First-principles data

Q: What does r²SCAN give for CeAu2In intermetallic (Fm-3m)?
A: The largest spin moment within a sphere is 0.92 μB.

Task: estimate the r2SCAN+U result for Li2AcPuO6 (R-3).
Answer: largest spin moment within a sphere 1.25 μB

Task: estimate the r2SCAN+U result for NiCrSbO6 (P4_2nm).
Answer: largest spin moment within a sphere 1.59 μB and best other order less best altermagnet -19 meV per magnetic atom

Task: estimate the r²SCAN result for iron digermanide (Fm-3m).
Answer: largest spin moment within a sphere 2.26 μB
In the lab, FeGe2 (I4/mcm) shows an ordered moment of 1.2 μB (for Fe).

Task: estimate the r2SCAN+rVV10 result for Na2Cu2NpTe4 (P-1).
Answer: largest spin moment within a sphere 3.37 μB

Q: What does r2SCAN+U give for the copper manganese tungsten oxide CuMnWO6 (P4_2nm)?
A: The largest spin moment within a sphere is 2.56 μB and the best other order less best altermagnet is -5.6 meV per magnetic atom.

Q: What does r²SCAN give for VPd2Au6 intermetallic (C2/m)?
A: The largest spin moment within a sphere is 2.25 μB.

Q: What does r2SCAN+U give for SrFeAlO4 (I-4)?
A: The largest spin moment within a sphere is 3.73 μB.

Q: What does r²SCAN give for the molybdenum manganese boride Mo3Mn3B4 (Amm2)?
A: The largest spin moment within a sphere is 2.48 μB.

Task: estimate the r2SCAN+U result for MnSnO(PO4) (P-1).
Answer: largest spin moment within a sphere 4.21 μB

Task: estimate the r2SCAN+rVV10 result for PaGeSe3 (Pmc21).
Answer: largest spin moment within a sphere 0.71 μB and best other order less best altermagnet -0.8 meV per magnetic atom

Task: estimate the r²SCAN result for the lanthanum manganese silicide LaMn2Si2 (I4/mmm).
Answer: largest spin moment within a sphere 3.53 μB
When it is measured, the ordered moment is 2.4 μB (for Mn, 2 K, neutron diffraction).

Q: What does r2SCAN+rVV10 give for the vanadium molybdenum telluride VMo2Te6 (C2/m)?
A: The largest spin moment within a sphere is 1.90 μB.

Task: estimate the r²SCAN result for Hf4Co3Cu intermetallic (Pmm2).
Answer: largest spin moment within a sphere 0.89 μB

Task: estimate the r²SCAN result for VMoPd3 intermetallic (C2/m).
Answer: largest spin moment within a sphere 1.72 μB

Q: What does r²SCAN give for Ba2MgIrO6 (Fm-3m)?
A: The largest spin moment within a sphere is 1.10 μB.

Q: What does r²SCAN give for Cr5As (C2/m)?
A: The largest spin moment within a sphere is 3.06 μB.

Q: What does r2SCAN+U give for the magnesium titanium vanadium oxide MgTi2VO6 (R3)?
A: The largest spin moment within a sphere is 2.02 μB.

Q: What does r²SCAN give for La4Y15Sc intermetallic (P4/mmm)?
A: The largest spin moment within a sphere is 0.74 μB.

Q: What does r²SCAN give for the lanthanum cobalt carbide La3Co7C2 (R-3m)?
A: The largest spin moment within a sphere is 1.30 μB.

Task: estimate the r²SCAN result for Zr8Fe2Ni intermetallic (C2/m).
Answer: largest spin moment within a sphere 1.05 μB

Task: estimate the r²SCAN result for Fe2CrSe4 (P-1).
Answer: largest spin moment within a sphere 3.42 μB

Task: estimate the r²SCAN result for CoFeN2 (R3m).
Answer: largest spin moment within a sphere 2.68 μB

Task: estimate the r²SCAN result for the manganese cobalt germanide MnCoGe (P4/nmm).
Answer: largest spin moment within a sphere 3.77 μB
When MnCoGe (hexagonal Ni2In-type, P63/mmc) is measured, the ordered moment is 2.4 μB (for Mn, NMR).